Calculated properties

rev-vdW-DF2 gives AgAlP₂S₆ (C2, monoclinic) a net magnetization of 0.00 μB/atom.
r2SCAN+rVV10 gives Th₂ScH₆ (Immm, orthorhombic) a net magnetization of 0.00 μB/atom.
r2SCAN+rVV10 gives TiCCl₄F₄ (P1̄, triclinic) a net magnetization of 0.00 μB/atom.
DFT-r2SCAN predicts that NiSiP₂ (P4̄m2, tetragonal) has a net magnetization of 0.00 μB/atom.
r2SCAN+rVV10 gives strontium indium sulfide (SrIn₂S₄) (Cmcm, orthorhombic) a net magnetization of 0.00 μB/atom.
DFT-r2SCAN predicts that LiBaInSb₂ (I4̄m2, tetragonal) has a net magnetization of 0.00 μB/atom.
DFT-PBE gives LiMnTe₂ (I4̄2d, tetragonal) a net magnetization of 1.00 μB/atom.
DFT-r2SCAN gives Ru₃OsSi₄ (R3, rhombohedral) a net magnetization of 0.00 μB/atom.
r2SCAN+rVV10 gives Li₃AlS₃ (Cc, monoclinic) a net magnetization of 0.00 μB/atom.
r2SCAN+rVV10 gives Cs₂GeCl₄ (Fmm2, orthorhombic) a net magnetization of 0.00 μB/atom.
DFT-PBE gives Bi₃O₃ClF₂ (Pmn2₁, orthorhombic) a net magnetization of 0.00 μB/atom.
DFT-r2SCAN predicts that Ac₂BeO₄ (Pnma, orthorhombic) has a net magnetization of 0.00 μB/atom.
DFT-PBE predicts that Ta4VB4 (C2/m) has a net magnetization of 0.00 μB/atom.
DFT-r2SCAN predicts that LiSc₂Be₆P₆ (P3̄1m, trigonal) has a net magnetization of 0.00 μB/atom.
DFT-r2SCAN predicts that Zr2NiZnB2 (Amm2) has a net magnetization of 0.00 μB/atom.
r2SCAN+rVV10 predicts that BaAg₄Te₃ (P4/mmm, tetragonal) has a net magnetization of 0.00 μB/atom.
r2SCAN+rVV10 gives LiBaBi (Pnma, orthorhombic) a net magnetization of 0.00 μB/atom.
r2SCAN+rVV10 gives SrAu2(SO4)4 (C2/c) a net magnetization of 0.00 μB/atom.
r2SCAN+rVV10 predicts that NiFeO₃ (R32, rhombohedral) has a net magnetization of 0.00 μB/atom.
DFT-r2SCAN predicts that AlB2-type yttrium diboride has a net magnetization of 0.00 μB/atom.
HSEsol gives KNaCdTe2 (P-4m2) a net magnetization of 0.00 μB/atom.
DFT-PBE gives CsIr₂GaSi (I4mm, tetragonal) a net magnetization of 0.00 μB/atom.
DFT-r2SCAN gives manganese monogermanide (MnGe) (P6₃/mmc, hexagonal) a net magnetization of 1.53 μB/atom. In the lab, MnGe (cubic B20 (FeSi type), P213) shows a saturation moment per atom of 1 μB (ceramic, high-field magnetisation).
r2SCAN+D4 predicts that Si(NH3)H3I (R3m) has a net magnetization of 0.00 μB/atom.